Computed values

stannous oxide (No. 29) / PBE / mean atomic volume: 21.8 Å³/atom; vs lab value: SnO (P4/nmm): volume 18.13 Å³/atom (296 K, diffraction)
full-Heusler SnPd$_{2}$Sc / LDA / electronic density of states near the Fermi level (within about 0.2 eV): 0.480 states/eV per atom / average band velocity magnitude at E$_{F}$: 4.895 10⁵ m/s / Voigt–Reuss–Hill shear modulus: 36.36 GPa / polycrystalline Young's modulus (Hill): 101.2 GPa / elastic stiffness coefficient c$_{11}$: 172.8 GPa / elastic stiffness coefficient c$_{12}$: 147.6 GPa
RhRu (No. 123) / r2SCAN / average nearest-neighbor distance: 2.670 Å / average distance from Rh to its 12 nearest neighbors: 2.683 Å / average distance from Ru to its 12 nearest neighbors: 2.683 Å
PtCo$_{5}$ (No. 189) / PBE / calculated E$_{gap}$: 0.00 eV
B$_{3}$N$_{2}$P (No. 119), biaxial ε$_{∥}$ = -2%, (100) plane / PBEsol / calculated lowest direct band-gap energy E$_{dir}$: 1.165 eV
AgPd$_{2}$Mg$_{3}$Sc$_{3}$ (No. 189) / a learned potential, harmonic, on a structure that the potential relaxed and DFT didn't / lowest zone-center optical phonon frequency (MLIP, imaginary shown as negative): 83 cm⁻¹ / highest Γ-point phonon frequency without LO-TO splitting (machine-learning potential): 300 cm⁻¹ / lowest phonon frequency at cell-doubling wavevectors from a machine-learning potential (negative if imaginary): 12 cm⁻¹ / frequency of the most unstable phonon mode with a machine-learned interatomic potential (negative, or 0 if all modes are stable): 0 cm⁻¹ / MLIP maximum phonon frequency: 300 cm⁻¹ / ⟨ω$_{ph}$⟩ (ML potential): 160 cm⁻¹
LiMn2SnN (P4/mmm) / r2SCAN / crystal density: 6.17 g cm⁻³ / decomposition energy (negative if stable): -4 meV/atom / cohesive energy per atom: 3.65 eV per atom / DOS(E$_{F}$): 0.36 per eV per atom
Rb$_{2}$FBr (No. 127), -0.5% uniaxial strain parallel to [100] / PBE / cell length c: 3.938 Å / crystal density: 3.475 g cm⁻³ / average nearest-neighbor distance: 2.963 Å / shortest F–neighbor distance in the first coordination shell: 2.752 Å / longest F–X distance (X = first-shell neighbor): 2.752 Å / average strain perpendicular to the loading direction: 0.068 %
Mg$_{2}$CdS$_{3}$ (No. 119) / PET-OMAD-S (machine-learned potential) / mean atomic volume: 23.2 Å³/atom
yttrium nickel borocarbide (No. 139) / PET-OMAD-S (machine-learned potential) (remark: without LO-TO splitting) / highest phonon wavenumber at q = 0 (without LO–TO splitting): 1262 cm⁻¹
CrMoB$_{4}$ (No. 191) / r2SCAN / shear elastic modulus: 196.7 GPa / Young's modulus E: 474 GPa
Rb$_{2}$NbO$_{6}$As (No. 20) / r2SCAN / magnetic moment: 0.00 μB/atom